Simulation summary

Compound & Symmetry & System & expt. & Functional & Remark & Result \\
\hline
Ca2AgSn2 & P4/mbm & 119Sn Mössbauer spectrum & - & r²SCAN & - & Sn isomer shift relative to CaSnO$_3$ or SnO$_2$ 2.03 mm/s; quadrupole splitting ΔE$_Q$ of Sn 1.93 mm/s; EFG V$_{zz}$ (Sn) -23.2 ×10²¹ V/m²; η$_Q$(Sn) 0.04 \\
trigonal Ir1 Te2 & P$\bar{3}$m1 & - & plasma energy = 4.84 eV (roughly, in the basal plane, at 300 K, by optical reflectance, on a single crystal) & PBEsol with spin–orbit coupling & - & plasma frequency 4.6 eV; ⟨v_F²⟩^(1/2) 0.56 ×10⁶ m/s; ħω_ln 11 meV; α²F(ω)/ω-weighted RMS phonon energy 13 meV; product λ⟨ω²⟩ of electron-phonon coupling strength and mean-square phonon energy 120 meV²; median phonon energy weighted by α²F(ω)/ω 10 meV \\
monoclinic Cu3 O11 V2 & C2/m & - & - & r²SCAN & - & conduction-band effective mass 2.30 mₑ \\
BiRhS2 & R-3m & - & - & HSE & - & bandgap calculated with spin–orbit coupling (SOC) 0.00 eV \\
monoclinic Cu2 Rh1 Zn6 & C2/m & - & - & r²SCAN & - & heat of formation -0.16 eV per atom \\
Ba₂ScBiPb₂O₉ & Cmmm & lattice fixed to that of Ba₂ScBiTi₂O₉ & - & r²SCAN & - & calculated band gap E$_g$ 2.29 eV \\
Cr2AlC MAX phase & P63/mmc & - & Debye temperature = 673 K (211 MAX phase, calorimetric) & HSE06+D3 & - & θ$_{Debye}$ 703 K \\
SrZr0.75Hf0.25O3/KTaO3 on SrZr0.75Hf0.25O3(001) & - & - & - & a dielectric-dependent hybrid with spin–orbit coupling & this method failed a lab check: barrier for electrons & conduction band step from the first layer to the second layer -1.933 eV \\
hexagonal Ga2 Pt4 Sc1 Y1 & P$\bar{6}$m2 & - & - & r²SCAN & - & unscreened plasma energy of the conduction electrons 4.72 eV; minimum unscreened plasma energy over polarizations 3.50 eV; lowest bulk plasmon energy 13.08 eV; plasmonic quality factor −ε$_1$/ε$_2$ at 633 nm 0.11; α$_s$ (opaque sample) 41 %; T$_{lum}$ (film thickness 10 nm) 33 % \\
Cu3P4S3Br3 & Pnma & Br vacancy, site 8d at 0.2 0.05 0.84, in equilibrium with the phases into which the crystal would decompose & - & r2SCAN with HSE06 band edges & - & defect formation energy ΔH$_D$,q (q = +1, E$_F$ = E$_V$) 0.64 eV; defect formation energy ΔH$_D$,q (q = 0, E$_F$ = E$_V$) 3.28 eV; defect formation energy ΔH$_D$,q (q = -1, E$_F$ = E$_V$) 4.35 eV \\
orthorhombic Al1 Ru6 Zr5 & Immm & - & - & r²SCAN & - & shear modulus 94.4 GPa; E 244 GPa; Poisson ratio (ν) 0.29; D$_{calc}$ 9.03 g/cm³; bulk modulus 195 GPa; universal elastic anisotropy (A$_U$) 0.26 \\
trigonal As2 La1 Li3 & P$\bar{3}$m1 & - & - & r²SCAN & - & electron Fröhlich coupling constant 0.798; electron polaron stabilization energy 23 meV; e⁻ polaron eff. mass 0.41 mₑ; valence-band Fröhlich constant 1.22; polaron binding energy for holes 35 meV; polaron mass for holes 0.83 mₑ \\